First-principles data

HSE03 predicts that ZrS (zirconium monosulfide) (space group No. 129) has a volume of 17.7 A^3/atom. In the lab, it shows a volume of 19.88 Å³/atom (diffraction).